Simulation summary

Formula; Symmetry; Functional; Remark; Result; measured
CaFe2O4-type strontium indium oxide; -; r2SCAN meta-GGA; -; ΔHf -2.2 eV/atom; -
CsHg2; Imma; r2SCAN meta-GGA; -; "dip position in the reflection spectrum 630 nm; R at the reflectance dip 18 %"; -
cesium monoxide; Fm-3m, cubic; r2SCAN meta-GGA; -; magnetic moment per atom 0.0 Bohr magnetons per atom; -
InAlNSb; P3m1, trigonal; r2SCAN meta-GGA; -; V/N 22 Å^3/atom; -
Bi(0001) on PtSi(111) (MnP structure); -; r²SCAN+rVV10; -; "work of separation 1.01 J/m²; contact angle θ 0 degrees; interlayer distance at the interface 1.92 Å"; -
CaPa2S6; P-31m, trigonal; r²SCAN+rVV10; -; "electron DOS mass mde 16 mₑ; effective conduction band density of states (300 K) 1.6e+21 cm^-3; spacing of the two lowest CBs 0.00 eV; hole eff. mass 1.8 mₑ; valence band DOS mass 7.8 mₑ; effective density of states at the valence band edge at 300 K 5.5e+20 cm^-3"; -
BaCuBi2; P4/nmm, tetragonal; r²SCAN+rVV10; -; "volume-specific absorption cross-section σ_abs/V of a small sphere in H₂O (400–700 nm) 20 μm²/μm³; volume-specific absorption cross-section σ_abs/V of a small sphere in H₂O (700–1350 nm) 6.5 μm²/μm³"; -
Co2MnSn; Fm-3m, cubic; vdW-DF3-opt2; -; V/N 13 Å^3/atom; volume = 13.57 Å³/atom (diffraction)
YPdZn4; R3m, rhombohedral; r2SCAN meta-GGA; -; softest optical mode frequency at q = 0 (negative if unstable) 75.23 cm⁻¹; -
Ir2Co8CuNi; C2, monoclinic; PET-OMat-S (machine-learned potential); without LO-TO splitting; ω_max(Γ) 260 cm⁻¹; -
BiAlO4; Cmmm; r²SCAN shifted to the HSE06 gap; -; "real part of the refractive index for E ∥ a at 589 nm 2.67; refractive index at 589 nm for light polarized along b 2.34; nc(589 nm) 2.26"; -
HfRu3Ga2; P-3m1, trigonal; r2SCAN meta-GGA; -; "reflectivity at 450 nm 47 %; reflectivity at 550 nm 44 %; reflectivity at 633 nm 47 %; reflectivity at 650 nm 47 %"; -